SmB6O8[B(OH)3](OH)5 in P-1 by r²SCAN+rVV10 => mean Bader charge on samarium atoms 2.33 e, mean Bader charge on hydrogen atoms 0.65 e, mean Bader charge on boron atoms 2.44 e, mean Bader charge on oxygen atoms -1.54 e
MoMnAs in F-43m by DFT-r2SCAN => enthalpy of formation -0.10 eV per atom
ZrCdN$_{2}$ in I4$_{1}$/amd, No. 141, in the MgZrN$_{2}$ lattice by PET-MAD-S 1.6 (machine-learned potential) => single-crystal elastic constant C44 98.03 GPa, ν$_{VRH}$ 0.317, polycrystalline longitudinal sound velocity 7.236 km/s, transverse elastic wave velocity in the polycrystal 3.744 km/s, Debye temperature from elastic constants 553.9 K
Sn$_{2}$Zn$_{2}$AsP$_{3}$ in C2, No. 5, positive charge carriers (holes) by r²SCAN + SOC (remark: The undoped crystal's own electrons and holes change the coefficient by 10 μV/K or more up to 10¹⁸ per cm³ at 900 K, and the second set's often at heavier doping and lower temperature too. Those values hang on the gap, and on giving electrons and holes the same relaxation time. r2SCAN usually makes a gap too narrow. HSE06 gives these bands a gap of 1.37 eV) => Seebeck coefficient α for a doping density of 1e+18/cm³ at 300 K 459 μV K⁻¹, Seebeck coefficient α for a doping density of 1e+19/cm³ at 300 K 273 μV K⁻¹, Seebeck coefficient α for a doping density of 1e+20/cm³ at 300 K 130 μV K⁻¹, Seebeck coefficient α for a doping density of 1e+21/cm³ at 300 K 43 μV K⁻¹
P6$_{3}$/mmc Zr (0001)/Pnma Sb$_{2}$Se$_{3}$ (100) interface by r²SCAN+rVV10 (remark: this method failed a lab check: work of separation) => W$_{sep}$ 2.75 J m⁻²
SnCuY in P6$_{3}$mc, No. 186 by DFT-PBEsol => volume 20.8 Å^3/atom
amorphous B–C–N (35 at.% B, 56 at.% C and 9 at.% N, 2.720 g/cc) by r²SCAN+rVV10 (remark: a learned potential made the glass) => hydrostatic pressure 5.2 GPa
Ti$_{2}$Sm$_{2}$O$_{5}$S$_{2}$ in I4/mmm, No. 139 by DFT-PBE => volume 15.5 Å^3/atom; vs measured: volume = 15.22 Å³/atom (diffraction)
SiSe2 in I-42d by WC => volume 25.3 Å^3/atom; vs measured: SiSe2 (Ibam): volume = 28.28 Å³/atom (diffraction)
C$_{12}$H$_{13}$B$_{2}$N in P$\bar{1}$, No. 2 by r²SCAN+rVV10 => effective mass of holes at 6° to the bc-plane normal 2.1 m_0, hole mass 5° off [01$\bar{1}$] 5.1 m_0, hole mass 8° off [011] 38 m_0
CdMn2Br6 in C2/m by r²SCAN+U+rVV10 => DOS effective mass m*$_{DOS}$ (holes) 5.2 m_0, effective valence band density of states (300 K) 3e+20 cm⁻³, E(VB) − E(VB−1) in the spin channel of the valence-band maximum 0.01 eV
Al$_{4}$Sc$_{5}$Y in P4/mmm, No. 123 by DFT-r2SCAN => mean atoms-in-molecules (AIM) basin volume for Y 25.3 Å³, mean atoms-in-molecules (AIM) basin volume for Sc 15.0 Å³, mean atoms-in-molecules (AIM) basin volume for Al 27.1 Å³
Zr$_{3}$TiO$_{8}$ in I$\bar{4}$2m, No. 121 by DFT-r2SCAN (remark: without LO-TO splitting) => ω$_{max}$(Γ) 747 1/cm
K$_{3}$Cs$_{3}$P$_{2}$ in R$\bar{3}$m, No. 166 by DFT-PBEsol => enthalpy of formation -0.05 eV per atom
Mg5Rh6Sb in Immm by DFT-r2SCAN => intensity reflection coefficient at 450 nm 52 %, intensity reflection coefficient at 550 nm 55 %, intensity reflection coefficient at 633 nm 57 %, intensity reflection coefficient at 650 nm 57 %
AgBa$_{4}$Sb$_{3}$O$_{12}$ in Im$\bar{3}$m, No. 229 by r²SCAN shifted to the HSE06 gap => absorption coefficient at 589 nm from direct transitions 2.1 per μm, ideal solar cell efficiency for a 0.5 μm thick absorber with direct absorption only 22.8 %